First-principles data

According to r2SCAN+rVV10, Al₃IrTe₆ (112̄1) [P3̄1c] has a γ_surf of 0.42 J m-2.
At the DFT (r2SCAN) level, Ni₂PdSn₄ [R3̄m] shows a magnitude of the Pd quadrupole coupling constant of 147 MHz and a highest NQR transition frequency for Pd of 44.0 MHz.
According to DFT (r2SCAN), AgInS2 [R-3m] has an atomic volume of 19.9 A^3/atom. Experimentally, it has a volume of 19.76 Å³/atom (diffraction).
According to DFT (r2SCAN), the (0001) surface of Y2Rh3Ge [R-3m] (ending in half a plane of Ge over Y) has an outward shift δz of outer Ge atoms with respect to mid-slab of -0.11 Å.
At the r2SCAN+rVV10 level, cerium monotelluride (CeTe) [Fm3̄m] shows an imaginary part of the interband dielectric function at 0.5 eV of 16, an imaginary part of the interband dielectric function at 0.75 eV of 20, an imaginary part of the interband dielectric function at 1 eV of 14, an imaginary part of the interband dielectric function at 1.25 eV of 8.3, an imaginary part of the interband dielectric function at 1.5 eV of 8.7 and an imaginary part of the interband dielectric function at 2 eV of 3.1.
According to DFT (r2SCAN), Ca₂Al₃O₅(OH)₃ [Cmce] has a ⟨q_Bader⟩(Ca) of 1.64 e, a ⟨q_Bader⟩(Al) of 2.56 e, a ⟨q_Bader⟩(O) of -1.59 e and a ⟨q_Bader⟩(H) of 0.59 e.
At the SCAN level, W₃MoO₁₂ [I4mm] shows an E_onset (α = 10 μm⁻¹) of 2.048 eV, a 589 nm reflectivity of 24.96 %, an optical constant n at 589 nm of 2.892, an optical constant n at 193 nm of 1.434 and an imaginary refractive index (193 nm) of 0.913.
According to DFT (r2SCAN), osmium disilicide (OsSi₂) [Cmce] has an enthalpy of formation of -0.48 eV per atom. In experiments on it, the formation enthalpy is -24.6 kcal/mol (298 K).
At the DFT (r2SCAN) level, Mg4Ni2Ga3 [C2/m] shows a n(Ni 3d) per atom summed over filled states of 9.0, an EF-referenced center of mass of the occupied Ni 3d partial DOS of -2.06 eV, a n(Ga 4s) per atom summed over filled states of 1.4, an EF-referenced center of mass of the occupied Ga 4s partial DOS of -6.73 eV, a n(Ga 4p) per atom summed over filled states of 3.0 and an EF-referenced center of mass of the occupied Ga 4p partial DOS of -3.13 eV.
According to TM, Cs₂NaInBr₃Cl₃ [Fmm2] (remark: doubtful) has a hole effective mass mh* harmonically averaged over directions of 1.182 m₀.
According to HSE12, Fe₂Pt [P3̄m1] has a magnetic moment per atom of 2.38 μ_B/atom.
At the DFT (r2SCAN) level, VMnCo2 [P4/mmm] shows an enthalpy of formation of -0.06 eV per atom.